Computed values

DD-RSH-CAM with spin-orbit coupling run on Be7GeN6 in C222 finished: theoretical bandgap energy = 5.30 eV
DFT-HSE06 run on Zn4SSe2Te in I-42m finished: theoretical bandgap energy = 2.34 eV
HSE06+D3(BJ) run on MgVAsO2F8 in Cm, on the lattice of MgNbVO2F8 finished: theoretical bandgap energy = 3.92 eV
DD-r2SCANH run on C6N6O3 in P21 finished: theoretical bandgap energy = 5.22 eV
HSEsol run on Al2TeSe, ultrathin sheet finished: theoretical bandgap energy = 2.18 eV
DFT-HSE06 run on Hf2PdSi2 in P4/mbm finished: theoretical bandgap energy = 0.00 eV
revTPSS run on Al4CN2O in I-42m, at 9 GPa finished: theoretical bandgap energy = 1.89 eV
DFT-HSE06 run on Ra2H2Te in I4/mmm finished: theoretical bandgap energy = 2.60 eV
DFT-HSE06 run on VWAsP in Pmn21, (0 1 0) surface, 11.4 Å film finished: theoretical bandgap energy = 0.00 eV
DFT-HSE06 run on Ca2PaNpO8 in P2/m finished: theoretical bandgap energy = 2.34 eV
DFT-HSE06 run on Pd3Au2Ge in Cmmm finished: theoretical bandgap energy = 0.00 eV
DD-r2SCANH with spin-orbit coupling run on BiZn6IO8F8 in P2/m finished: theoretical bandgap energy = 3.91 eV
DFT-HSE06 run on BaCuSnF6 in C2 finished: theoretical bandgap energy = 3.31 eV
DFT-HSE06 run on Na2UGeTe4 in P2/m finished: theoretical bandgap energy = 1.18 eV
MS-B86bl run on VFe3 in Pm-3n (remark: doubtful) finished: theoretical bandgap energy = 0.00 eV
r2SCAN+rVV10 run on AgPdBr5 in C2/c finished: theoretical bandgap energy = 0.00 eV
DFT-HSE06 run on ZnGeO3 in P-1, on the lattice of ZnTiO3 finished: theoretical bandgap energy = 3.88 eV
DFT-HSE06 run on Cs2NaErF6 double perovskite (remark: 4f levels left out) finished: theoretical bandgap energy = 9.30 eV
DFT-PBEsol run on FePt2Co6 in C2/m finished: theoretical bandgap energy = 0.00 eV
DFT-HSE06 run on Sr2Bi2Te5 in P-3m1 finished: theoretical bandgap energy = 1.08 eV
GW (G0W0@r2SCAN) run on Cd2SnGeP4 in I-4 finished: theoretical bandgap energy = 1.37 eV
HLE16 run on Ag3TaSSe3 in R3m finished: theoretical bandgap energy = 1.90 eV
DFT-HSE06 run on PtGeTe in Pca21 finished: theoretical bandgap energy = 0.33 eV
GW (G0W0@r2SCAN) run on Be2Sn2AsP3 in C2 finished: theoretical bandgap energy = 1.66 eV
optB88-vdW run on Li2GeO3 in Cc finished: theoretical bandgap energy = 3.14 eV [measured: Li2GeO3 (Cmc21): optical gap 6.0 eV]
DFT-HSE06 run on RbLi2Be2H7 in Pnma finished: theoretical bandgap energy = 5.37 eV
DFT-HSE06 run on Li2Ba2TeO6 in R-3m finished: theoretical bandgap energy = 4.66 eV
DFT-HSE06 run on Sc6TeSe3 in P21/m finished: theoretical bandgap energy = 0.00 eV
DFT-r2SCAN run on La2Co3As4 in P-4m2 finished: theoretical bandgap energy = 0.00 eV
DFT-HSE06 run on Nb3V3Ir2 in R32 finished: theoretical bandgap energy = 0.00 eV
DFT-HSE06 run on FeTlAlH6 in C2/m finished: theoretical bandgap energy = 2.44 eV
HSE06+D3 run on C6H6S6 in P21/c, at 3 GPa finished: theoretical bandgap energy = 3.35 eV